First-principles data

HfSiO4 [I41/amd], N on O's site next to a vacancy of O by PBE0 → complex binding energy for N_O• + V_O•• → (N_O–V_O)••• (energy released on pairing) 0.01 eV, complex binding energy for N_O× + V_O•• → (N_O–V_O)•• (energy released on pairing) 0.47 eV, complex binding energy for N_O′ + V_O•• → (N_O–V_O)• (energy released on pairing) 1.16 eV, complex binding energy for N_O′ + V_O× → (N_O–V_O)′ (energy released on pairing) 0.31 eV, complex binding energy for N_O′ + V_O′′ → (N_O–V_O)′′′ (energy released on pairing) -0.46 eV
InSiS3 [P-31m], under biaxial strain of +1% in the (0001) plane by LDA → lowest q = 0 optical phonon frequency ν_opt (minus sign if imaginary) 51.12 cm-1
B2 MnZn [Pm-3m], (110) surface, MnZn termination above MnZn by r²SCAN → mean in-plane tensile surface stress 1.5 N/m
InGeO [P21/m] by r²SCAN → E_form -1.01 eV per atom
Tl2MoO4 [C2] by r²SCAN → electronic part of the relative permittivity (εel) 4.26, lattice contribution to the permittivity ε_latt 15.7, refr. index 2.06, birefringence 0.063, reflectance R (hν < Eg) 0.120, clamped-ion polarisability 17.0 Å³ per formula unit
cubic BaTiO3 [Pm-3m] by RPBE → c33 255 GPa, c44 114 GPa, c66 114 GPa; vs expt.: C44 108 GPa (cubic, single crystal, paraelectric phase)
hexagonal TaB2 by r²SCAN → shear modulus G 205 GPa, Young's modulus 507 GPa; vs expt.: shear modulus 228 GPa (powder), Young's modulus 550 GPa
Sr2MnAu3Sb4 [P-4m2] by r²SCAN+rVV10 → magnitude of ms(Mn) with SOC 4.12 μ_B
orthorhombic-I ZrO2, V_O, 8c site (0.13, 0.71, 0.37) by DD-RSH-CAM (remark: further charges may be stable) → (2+/+) defect level above the top of the valence band 4.37 eV, (2+/+) defect level below the bottom of the conduction band 1.92 eV, (+/0) defect level above the top of the valence band 4.83 eV, (+/0) defect level below the bottom of the conduction band 1.46 eV
Sc2NiSi2 [C2/m] by r²SCAN → E_form -0.89 eV per atom
amorphous Sb0.39Se0.28S0.19Te0.14 by r²SCAN+rVV10 (remark: a learned potential made the glass) → average BEC of S -2.51 e, average BEC of Sb 3.44 e, average BEC of Se -2.32 e, average BEC of Te -1.84 e
Pb5SnSe6 [P-3m1] by PET-MAD-S 1.6 (machine-learned potential) → E_form -0.64 eV per atom
MgNb4N4 [R-3m] by r²SCAN → atomic volume 11.5 Å^3/atom
NZP-type CaTi4(PO4)6, (0001) surface, Ti termination above 3 O by r²SCAN → computed energy gap at the surface 3.12 eV
Sr3ScCrO6 [R-3c] by r²SCAN+U → elastic constant C11 216 GPa, elastic constant C12 78.4 GPa, elastic constant C13 52.4 GPa, elastic constant C33 307 GPa, elastic constant C44 64.7 GPa, elastic constant C14 8.7 GPa
Sc2O3 [R-3c], (0001) surface, ending in Sc over 3 O, from the bulk band edges by HSE06 → surface IP 5.55 eV